Simulation summary

compound & space group & system & theory & volume per atom [A^3/atom] & expt. \\
\hline
B1 hafnium nitride & - & biaxially strained by -2.4% in the (110) plane & DFT (PBEsol) & 11.1 & unstrained HfN (Fm-3m): volume = 11.53 Å³/atom (diffraction) \\
hafnium molybdenum boride Hf$_{2}$MoB$_{6}$ & P6/mmm & - & DFT (PBEsol) & 9.3 & - \\
Hf2TeO6 & Aea2 & - & r2SCAN meta-GGA & 12.4 & - \\
NbO$_{2}$(ClO$_{2}$) & Cc & - & r2SCAN+rVV10 & 14.2 & - \\
lithium zinc aluminum phosphide LiZnAl$_{3}$P$_{4}$ & P$\bar{4}$m2 & - & r2SCANh & 18.7 & - \\
AlB2-type yttrium diboride & - & - & DFT (PBE) & 12.1 & volume = 11.98 Å³/atom (diffraction) \\
PbBr2 & P42/mnm & - & DFT (PBEsol) & 37.4 & PbBr2 (Pnma): volume = 30.34 Å³/atom (diffraction) \\
TiBrCl & P$\bar{3}$m1 & - & HSE06+D3 & 21.9 & - \\